Computed values

[r²SCAN+rVV10] tetragonal MgNaSb (space group P4/nmm, No. 129): ΔE_f = -0.64 eV atom⁻¹
[DFT-PBEsol] orthorhombic Mo2TiC2 (space group Pnma, No. 62): ΔE_f = -0.50 eV atom⁻¹
[rev-vdW-DF2] tetragonal Bi4Sr3LiI2 (space group I4/mmm, No. 139): ΔE_f = -0.95 eV atom⁻¹
[DFT (r2SCAN)] Rb(AsF3)(BF4) (space group P-1): ΔE_f = -2.83 eV atom⁻¹
[DFT (r2SCAN)] orthorhombic Be2AuTa2 (space group Immm, No. 71): ΔE_f = -0.22 eV atom⁻¹
[DFT-PBE] B1 scandium monosulphide, without spin polarization: ΔE_f = -1.89 eV atom⁻¹ [observed: ScS (Fm-3m): formation enthalpy -413 kJ/mol (powder, 298 K, mass-loss Knudsen effusion)]
[DFT-PBE] trigonal MnCdTe2 (space group P312, No. 149) (remark: not the ground state): ΔE_f = -0.15 eV atom⁻¹
[DFT-PBEsol] ScAgSn (space group F-43m): ΔE_f = -0.49 eV atom⁻¹
[r²SCAN+rVV10] HfTiSb (space group I4/mmm): ΔE_f = -0.61 eV atom⁻¹
[DFT (r2SCAN)] hexagonal InNiTm (space group P-62m, No. 189): ΔE_f = -0.56 eV atom⁻¹
[rev-vdW-DF2] rhombohedral ZrPI (space group R-3m, No. 166): ΔE_f = -0.89 eV atom⁻¹
[r²SCAN+D4] triclinic Hg9O8Cl2 (space group P-1, No. 2): ΔE_f = -0.48 eV atom⁻¹
[rev-vdW-DF2] trigonal Sn2NaRbP2 (space group P-3m1, No. 164): ΔE_f = -0.33 eV atom⁻¹
[DFT (r2SCAN)] cubic TaCrBa2O6 (space group Fm-3m, No. 225): ΔE_f = -3.12 eV atom⁻¹
[DFT (r2SCAN)] KCu6Se5 (space group P-4m2): ΔE_f = -0.38 eV atom⁻¹
[DFT (r2SCAN)] orthorhombic WNbCsO6 (space group P212121, No. 19): ΔE_f = -2.65 eV atom⁻¹